Calculated properties

| formula | symmetry | system | experiment | theory | result |
|---|---|---|---|---|---|
| CaIn2 | Imma | - | - | DFT (r2SCAN) | ε2 at 0.5 eV excluding the intraband (Drude) term 42; ε2 at 0.75 eV excluding the intraband (Drude) term 34; ε2 at 1 eV excluding the intraband (Drude) term 28; ε2 at 1.25 eV excluding the intraband (Drude) term 27; ε2 at 1.5 eV excluding the intraband (Drude) term 26; ε2 at 2 eV excluding the intraband (Drude) term 30 |
| RbLiScF5 | C2/c | - | - | DFT (r2SCAN) | magnitude of CQ(Li) 0.019 MHz; highest NQR transition frequency for Li 0.011 MHz; main component Vzz of the EFG tensor at Sc 2.11 ×10²¹ V/m²; quadrupole asymmetry parameter for scandium 0.86; magnitude of CQ(Sc) 11.2 MHz; highest NQR transition frequency for Sc 2.21 MHz |
| Mn3O2Te | Ibam | - | - | hybrid DFT (HSE06) | theoretical Eg 0.8 eV |
| C10H15LiO2S | P-1 | - | - | r2SCAN+rVV10 | elastic constant C45 1.9 GPa; elastic constant C46 0.0 GPa; elastic constant C56 0.9 GPa |
| Hf2VFe5B2 | P4/mbm | - | - | DFT (r2SCAN) | shortest Fe–B distance 2.09 Å; shortest V–Fe distance 2.46 Å; shortest Hf–B distance 2.52 Å |
| Rh2Au | P-3m1 | - | - | DFT (LDA) | near-Fermi-level density of states (DOS, window half-width ≈ 0.2 eV) 1.377 states/eV per atom; average Fermi velocity 3.436 10⁵ m/s |
| HoCrBr6 | C2 | - | - | r2SCAN+U+rVV10 | formation energy -1.5 eV atom⁻¹ |
| CaO | P63/mmc | - | CaO (Fm-3m): cohesive energy 254 kcal/mol (six-coordinate structure), density 3.32 g/cm³ (theoretical density) | DFT (r2SCAN) | hull distance 54 meV atom⁻¹; cohesive energy 5.63 eV atom⁻¹; crystal density 3.38 g/cm3 |
| CsSn2Cl5 | I4/mcm | - | - | r2SCAN+rVV10 | main component Vzz of the EFG tensor at Cs 0.37 ×10²¹ V/m²; quadrupole asymmetry parameter for cesium 0.00; magnitude of CQ(Cs) 0.030 MHz; highest NQR transition frequency for Cs 0.007 MHz; main component Vzz of the EFG tensor at Sn 14.6 ×10²¹ V/m²; quadrupole asymmetry parameter for tin 0.77 |
| MgCdS2 | R3m | - | - | DFT (r2SCAN) | effective e33 along the optimum direction 0.36 C m⁻²; maximum d33 over all directions 6.2 pC/N; largest shear piezoelectric modulus d 10.6 pC/N; magnitude of the hydrostatic piezoelectric coefficient dh 0.1 pC/N; maximum longitudinal piezoelectric voltage coefficient 90.8 mV m/N; max. coupling kt² 2.0 % |
| perovskite KZnF3 | Pm-3m | electrons | - | HSE06 + spin-orbit coupling | thermopower at 600 K for a doping level of 1e+18 cm⁻³ -483 uV/K; thermopower at 600 K for a doping level of 1e+19 cm⁻³ -288 uV/K; thermopower at 600 K for a doping level of 1e+20 cm⁻³ -116 uV/K |
| Pb2(SO4)F2 | C2/c | - | refractive index 1.872 (grandreefite, single crystal, at 589 nm, least principal value) | r2SCAN shifted to the HSE06 gap | refractive index n (λ → ∞) 1.88; high-frequency dielectric constant 3.52; n at 589 nm 1.91; optical birefringence (λ → ∞) 0.020; optical birefringence at 589 nm 0.021; Abbe value 37 |
| YSn2Se4 | Cmcm | - | - | r2SCAN+rVV10 | ρ × λ (worst axis) 38.4 ×10⁻¹⁶ Ω m² |
| Y3MgRhIr2In2 | Amm2 | - | - | DFT (r2SCAN) | average Bader volume of Y 15.4 Å3; average Bader volume of Mg 7.0 Å3; average Bader volume of Rh 27.9 Å3; average Bader volume of Ir 32.2 Å3; average Bader volume of In 21.5 Å3 |
| Mg2CoSn2 | P2_1/m | - | - | DFT (r2SCAN) | N(EF) including spin-orbit coupling 0.43 per eV per atom |
| Rb2CuFe(CN)6 | I4/mmm | - | - | DFT (r2SCAN) | magnitude of CQ(Cu) 86.3 MHz; highest NQR transition frequency for Cu 43.2 MHz; main component Vzz of the EFG tensor at Fe -0.106 ×10²¹ V/m²; quadrupole asymmetry parameter for iron 0.00 |
| pyrite-type OsS2 | Pa-3 | - | a = 5.62 Å | DFT (PBE) | cell length a 5.664 Å |
| Li3MnAl2O6 | P-1 | - | - | r2SCAN+U shifted to the HSE06 gap | refractive index n (λ → ∞) 1.75; high-frequency dielectric constant 3.06; n at 589 nm 1.79; optical birefringence (λ → ∞) 0.131; optical birefringence at 589 nm 0.147; Abbe value 28 |
| Al2VCl8 | C2/c | - | - | r2SCAN+U+rVV10 and HSE06 | high-frequency dielectric constant 2.72; ionic dielectric constant 1.03; refractive index 1.65; birefringence magnitude 0.070; normal-incidence reflectance below the band gap 0.060; αe 24.0 Å³ per formula unit |
| V2NiCu | Pm | - | - | DFT (r2SCAN) | crystal density 7.70 g/cm3; signed distance to the hull of all other phases (positive above) 35 meV atom⁻¹; cohesive energy 4.57 eV atom⁻¹; density of states at the Fermi level 0.73 per eV per atom |
| Ti4Sb2N | Pbam | - | - | DFT (r2SCAN) | magnitude of CQ(N) 1.04 MHz; highest NQR transition frequency for N 0.864 MHz |
| TlBaSrCa2Cu3O9 | Pm | - | - | DFT (r2SCAN) | O 2p projected DOS at the Fermi level (states/eV per O atom) 0.15 |
| LaRh2Al2 | I4/mmm | - | - | DFT (r2SCAN) | incompressibility 116 GPa |
| Ba2Au6ZnGa | R-3m | - | - | DFT (r2SCAN) | real part of the relative permittivity at 633 nm -5.7; imaginary part of the dielectric function at 633 nm 14 |